Computed values

Calculations on mobile holes (h⁺) in Al1 Cd1 Sb1 Te1 (space group No. 160) with r²SCAN + SOC yield a maximum PF/τ at 300 K with a Seebeck coefficient of at least 100 μV/K in magnitude of 4.4 ×10¹⁰ W/(m K² s).

Calculations on Ruddlesden–Popper antiperovskite Li<sub>7</sub>O<sub>2</sub>Br<sub>3</sub> with r2SCAN yield a shear modulus μ of 27.8 GPa, a Young's modulus (Y) of 67.6 GPa, a Poisson's coefficient ν of 0.21, a crystal density of 3.18 g/cc, a B of 38.5 GPa and an A<sub>U</sub> of 0.41.

Calculations on Cs1 F5 K2 Pd1 (space group No. 127) with r2SCAN yield a √⟨u_c²⟩ of Cs at 298 K of 0.147 Å, an rms thermal displacement of Cs atoms normal to the c axis at 298 K of 0.133 Å, a √⟨u_c²⟩ of K at 298 K of 0.126 Å, an rms thermal displacement of K atoms normal to the c axis at 298 K of 0.129 Å, a √⟨u_c²⟩ of Pd at 298 K of 0.100 Å and an rms thermal displacement of Pd atoms normal to the c axis at 298 K of 0.108 Å.

With r²SCAN shifted to the HSE06 gap, we obtain for Cu1 La1 Mg2 S4 (space group No. 63) a calculated offset of the absorption onset above the band gap of 0.61 eV, a direct optical absorption onset E<sub>onset</sub> at 10 μm⁻¹ of 3.61 eV, an absorption coefficient at 589 nm from direct transitions of 0.00 per μm and an ideal PCE at 0.5 μm absorber thickness (direct transitions only) of 7.4 %.

With r2SCAN, we obtain for quartz-type boron arsenate a V/N of 10.3 Å³/atom. Experiment gives it a volume of 10.25 Å³/atom (diffraction).

With r²SCAN+rVV10, we obtain for Nb2 Se2 Te4 Ti1 (space group No. 160) a V/N of 25.7 Å³/atom.

With HSE06, we obtain for LaYSbP (space group R3m) a bulk modulus B of 70 GPa.

Calculations on Ag3 Sc3 Te8 Zr1 (space group No. 166) with r²SCAN+rVV10 yield a number of 4d electrons per silver atom in filled states of 9.9, an occupied Ag 4d band center relative to the valence band maximum of -4.19 eV, a number of 3d electrons per scandium atom in filled states of 1.7, an occupied Sc 3d band center relative to the valence band maximum of -2.63 eV, a number of 4d electrons per zirconium atom in filled states of 2.7 and a number of 5s electrons per tellurium atom in filled states of 1.8.